Simulation summary

When the thallium erbium fluoride Tl2ErF5 [Immm, #71] is calculated with r²SCAN shifted to the HSE06 gap (remark: 4f levels left out), the photon energy at which the direct absorption coefficient reaches 1 μm⁻¹ is 5.30 eV, the calculated absorption edge offset above E_g is 0.42 eV, the photon energy at which the direct absorption coefficient reaches 10 μm⁻¹ is 5.55 eV, the direct optical absorption coefficient α at λ = 589 nm is 0.00 per μm and the maximum theoretical PV efficiency for a 0.5-micrometer-thick absorber (direct absorption only) is 0.0 %.
We ran r²SCAN+SOC on the (001) surface of ZrPtGa2 [Pnma] (9.8 Å film) (remark: doubtful: it includes the strain energy of another functional's geometry) and found that its surface formation energy is 1.89 J/m2.
When a (11-22)-oriented surface of manganese vanadium telluride MnVTe3 [P-31c, #163] is calculated with DFT (r2SCAN), the surface formation energy is 0.30 J/m2.
When K2EuO3 [C2/c] is calculated with DFT (r2SCAN), the magnetic moment per atom is 0.83 Bohr magnetons per atom.
We ran DFT (r2SCAN) on melilite-type Eu2MgSi2O7 and found that its opposite-spin valence band edge below the VBM is 4.96 eV and its width of the fully spin-polarized energy window above the CBM is 0.29 eV.
When MnCoPd2Ni8 intermetallic [P-1, #2] (under biaxial strain of +1.6% in the (001) plane) is calculated with PBEsol+DMFT, the maximum long-time d-shell magnetic moment in the paramagnetic phase is 3.815 μ_B and the largest instantaneous d-shell magnetic moment is 3.925 μ_B.
We ran r²SCAN+rVV10 on BiTeI [P63mc] and found that its electric field gradient V_zz at I is 12.6 ×10²¹ V/m², its η of the EFG at I is 0.00, its magnitude of the I quadrupole coupling constant is 210 MHz and its max. NQR freq. (I) is 63.0 MHz.
When the rubidium strontium osmium oxide RbSr2OsO5 [Immm, #71] is calculated with DFT (r2SCAN), the m_e* along a is 0.75 m₀, the effective electron mass in the c direction is 11 m₀ and the m_e*[010] is 28 m₀.
When β-dichromium nitride is calculated with OFR2, the mean atomic volume is 9.5 A^3/atom. Experiment gives it a volume of 9.97 Å³/atom (diffraction).
When the rubidium iron iridium arsenide Rb2Fe3IrAs4 [C222, #21] is calculated with DFT (PBEsol) (remark: doubtful), the mean atomic volume is 20.5 A^3/atom.
When La4AgSn8 intermetallic [Pmm2, #25] is calculated with DFT (r2SCAN), the average Bader charge of La is 1.42 e, the average Bader charge of Ag is -0.67 e and the average Bader charge of Sn is -0.63 e.
When C16H14Cl2Mo2N6O5 [P-1, #2] is calculated with DFT (r2SCAN), the r2SCAN band gap without spin-orbit coupling is 2.25 eV.